First-principles data

Calculations on CB electrons in Ta₂Ba₂O₇ (#63) with r2SCAN with spin–orbit coupling yield a max. power factor/τ (T = 300 K) of 5.6 ×10¹⁰ W/(m K² s), a max. power factor/τ (T = 600 K) of 16 ×10¹⁰ W/(m K² s) and a max. power factor/τ (T = 900 K) of 26 ×10¹⁰ W/(m K² s).

With r2SCAN, we obtain for TbPS₄ (#142) (remark: 4f levels left out) a convex hull distance ΔE_hull of 0.0 meV per atom and a ρ_calc of 3.83 g/cm3.

Calculations on LiLa3SnS7 (P63) with r2SCAN yield a mean Bader basin volume V_Bader of Li of 3.6 Å3, a mean Bader basin volume V_Bader of La of 20.9 Å3, a mean Bader basin volume V_Bader of Sn of 16.8 Å3 and a mean Bader basin volume V_Bader of S of 28.4 Å3.

With r2SCAN, we obtain for Ra2LaPtO6 (Fm-3m) a TC of 175 K, a magnetic transition temperature (MFA) of 221 K, a Weiss temperature θW of 221 K and a magnon bandwidth of 155 meV.

With r2SCAN, we obtain for Al₆CoGe₂ (#189) a formation energy from the elements of -0.11 eV per atom.

With r2SCAN+rVV10, we obtain for C15 MgCu₂(111)/cubic CaSe(100) (remark: this method failed a lab check: work of separation) a work per unit area to separate the interface into two free surfaces of 1.06 J/m2.

Calculations on Ag₁₀Si₄O₁₃ (#2) with r2SCAN yield a mean atomic volume of 13.6 Å³/atom. Experiment gives it a volume of 13.58 Å³/atom (diffraction).

With r2SCAN+rVV10, we obtain for Bi2OSe2 (Cmc21) (at 300 K) a phonon thermal conductivity of 0.91 W/(m K), a phonon thermal conductivity of the isotopically pure crystal of 0.92 W/(m K), a κL at 100 nm grain size of 0.76 W/(m K), a lattice component of thermal diffusivity of 0.57 mm²/s, a volumetric heat capacity at constant volume of 1.60 MJ/(m³ K) and a heat-capacity-weighted mean anharmonic linewidth relative to frequency (%) of 5.8.